Cs3RbTl2F6 (C2/m)
functional: r²SCAN
electron density-of-states effective mass: 0.64 m₀
Nc at 300 K: 1.3e+19 cm^-3
energy of the next conduction band above the lowest one: 0.20 eV
hole mass: 5.6 m₀
mh* (DOS): 9.6 m₀
Nv at 300 K: 7.5e+20 cm^-3

TaPdCu4 (#216), Hf replacing Ta, 1/4 substitution
functional: HSE
remark: doubtful: the average over energy may be far from the value at the Fermi level itself, and can even change the other way
density of states N(E) averaged over approximately EF ± 0.4 eV: 0.355 states/eV per atom

Cu3AsS3Se (Cm), -1.5% biaxial strain in the (010) plane
functional: GGA-PBEsol
theoretical E_gap: 0.00 eV

Sc3Ga5O12 (#230)
functional: r²SCAN
avg. on-site spring constant k of Sc: 165 N/m
avg. on-site spring constant k of Ga: 364 N/m
avg. on-site spring constant k of O: 237 N/m

ZnAlCrS4 (#74)
functional: r²SCAN
average Bader charge of Zn: 0.98 e
average Bader charge of Al: 2.37 e
average Bader charge of Cr: 1.43 e
average Bader charge of S: -1.20 e

HfNbMn2 (I4/mmm)
functional: r²SCAN
absolute value of eQV_zz/h at the niobium nucleus: 19.8 MHz
frequency of the uppermost Nb NQR line: 3.29 MHz
Vzz at the Mn nucleus: -1.33 ×10²¹ V/m²
ηQ(Mn): 0.00
absolute value of eQV_zz/h at the manganese nucleus: 10.6 MHz
frequency of the uppermost Mn NQR line: 3.19 MHz

HfGe2MoTe3O2F16 (#5)
functional: DD-r²SCANH with spin-orbit coupling
minimum direct energy gap less the fundamental gap with the dielectric-dependent hybrid DD-r²SCANH: 0.02 eV

Ni6InAs (P4/mmm)
functional: r²SCAN
average interband ε₂ between 800 and 2500 nm: 64

C7H5NO5Sr (#2)
functional: r²SCAN+rVV10
n(C 2p) per atom summed over filled states: 2.5
occupied C 2p band center relative to the valence band maximum: -4.89 eV
n(O 2p) per atom summed over filled states: 4.8
occupied O 2p band center relative to the valence band maximum: -2.67 eV
n(N 2p) per atom summed over filled states: 3.6
occupied N 2p band center relative to the valence band maximum: -3.46 eV

Ra3Os2O9 (R-3m)
functional: r²SCAN
remark: With all its spins parallel, the crystal lies 101 meV per spin above this order in r2SCAN, which is far more than in the model. So its spins don't follow the model, and none of these values can be relied on
mean Os spin magnetic moment including the spin polarization it induces: 1.55 Bohr magnetons

SnMo6Te6 (#12)
functional: r²SCAN+rVV10
D(EF): 0.13 per eV per atom

C15 YIr2 (#227)
functional: r²SCAN+rVV10
ρ_calc: 14.82 g cm⁻³
atomization energy per atom: 7.36 eV/atom
electronic DOS g(EF): 0.522 per eV per atom

LaGa3 (#12)
functional: r²SCAN
ħω_p: 2.65 eV
r.m.s. Fermi speed: 5.50 ×10⁵ m/s
product of resistivity and mean free path: 42.3 ×10⁻¹⁶ Ω m²
ωp,min: 1.99 eV
max. plasma freq.: 3.02 eV
ρ × λ (best axis): 34.5 ×10⁻¹⁶ Ω m²

BiTaO4 (I41/a)
functional: r²SCAN+rVV10
average volume per atom: 13.2 Å³/atom
measured: BiTaO4 (Pnna): volume = 13.72 Å³/atom (diffraction)

Ba2NdIrO6 (Fm-3m)
functional: r²SCAN
Curie point with 4f moments omitted: 280 K
MFA critical temperature neglecting the 4f magnetic moments: 355 K
Weiss constant θ without 4f-electron moments: 355 K
bandwidth of the spin-wave dispersion: 126 meV

CsNa2Cl3·2H2O (#15)
functional: r²SCAN
bulk modulus: 21 GPa

YAg(110) (Pm-3m) deposited on SnF3(110) (Fm-3m)
functional: r²SCAN+rVV10
remark: this method failed a lab check: work of separation
work of separation per unit area: 2.76 J/m2

CaLaCrVO6 (#7)
functional: r²SCAN+U shifted to the HSE06 gap
n(0): 2.26
electronic dielectric constant: 5.12
real part of the complex refractive index at 589 nm: 2.37
optical anisotropy Δn in the long-wavelength limit: 0.080
Δn(589 nm): 0.092
Abbe number Vd: 13

Fe2Ni (#63)
functional: r²SCAN
per-axis rms displacement of Fe atoms from equilibrium at 0 K: 0.040 Å
per-axis rms displacement of Ni atoms from equilibrium at 0 K: 0.041 Å

MnCo20Al2B7 (#225)
functional: r²SCAN
ρ_calc: 7.94 g cm⁻³
decomposition energy (negative if stable): 44 meV/atom
atomization energy per atom: 5.12 eV/atom
electronic DOS g(EF): 0.45 per eV per atom

BaMgBiF (#129), +1% isotropic strain within the (001) plane
functional: r²SCAN+D3(BJ)
lowest optical-branch frequency at the BZ center (negative for an imaginary mode): 59.96 cm⁻¹
average ε∞: 7.192
isotropically averaged refractive index n(λ → ∞): 2.682

RhPtSn (P63/mmc)
functional: r²SCAN
ħω_p: 4.51 eV
r.m.s. Fermi speed: 6.24 ×10⁵ m/s
product of resistivity and mean free path: 15.4 ×10⁻¹⁶ Ω m²
ωp,min: 3.08 eV
max. plasma freq.: 5.08 eV
ρ × λ (best axis): 12.3 ×10⁻¹⁶ Ω m²

AcPd2Al3 (#191)
functional: r²SCAN
actinium 6d density of states at the Fermi energy per eV per actinium atom: 0.60
actinium 5f density of states at the Fermi energy per eV per actinium atom: 0.10
palladium 4d density of states at the Fermi energy per eV per palladium atom: 0.20
aluminum 3p density of states at the Fermi energy per eV per aluminum atom: 0.40

Fe8SiO12 (#11)
functional: HSE
theoretical direct gap Eg^dir: 1.46 eV